We ran GGA-PBEsol on Mn1 P1 Zr1 (space group Pnma, no. 62) and found that its net magnetic moment μ is 0.62 μB/atom. In experiments on it, the saturation moment per atom is 0.6 μB (orthorhombic TiNiSi-type, 2 K, magnetometry).
We ran r2SCAN+U on YCrF6 (space group Fm-3m) and found that its net magnetic moment μ is 0.00 μB/atom.
When Fe1 Mg1 Rh2 (space group P4/mmm, no. 123) is calculated with r²SCAN, the net magnetic moment μ is 1.10 μB/atom.
We ran r²SCAN on Co1 Ge3 La2 (space group P6/mmm, no. 191) and found that its net magnetic moment μ is 0.00 μB/atom.
When O4 Pu1 Zn1 (space group Pnc2, no. 30) is calculated with r²SCAN, the net magnetic moment μ is 0.33 μB/atom.
When Na1 Np2 Te6 Tl3 (space group C2/m, no. 12) is calculated with r2SCAN+rVV10, the net magnetic moment μ is 0.00 μB/atom.
We ran GGA-PBEsol on LaCrO3 (space group R-3c) (-1.5% biaxial strain in the (10-10) plane) and found that its net magnetic moment μ is 0.00 μB/atom.
We ran r²SCAN on Al2 Au2 Sr1 (space group P4/nmm, no. 129) and found that its net magnetic moment μ is 0.00 μB/atom.
When Ag1 Cu1 Se2 (space group P2₁/c, no. 14) is calculated with r2SCANh, the net magnetic moment μ is 0.00 μB/atom.
When rhombohedral BiFeO3 (space group R3c) (-3% biaxial strain in the (0001) plane) is calculated with LDA+U, the net magnetic moment μ is 0.00 μB/atom. When BiFeO3 (perovskite) is measured, the saturation moment per atom is 0.01 μB (in a saturating field, 5 K, weak ferromagnetism of canted antiferromagnet, epitaxial film, SQUID magnetometry).
When Au1 Mn5 Pd4 (space group P4/mmm, no. 123) is calculated with r²SCAN, the net magnetic moment μ is 0.00 μB/atom.
When LaZrF7 (space group C2/m) is calculated with r2SCAN+rVV10, the net magnetic moment μ is 0.00 μB/atom.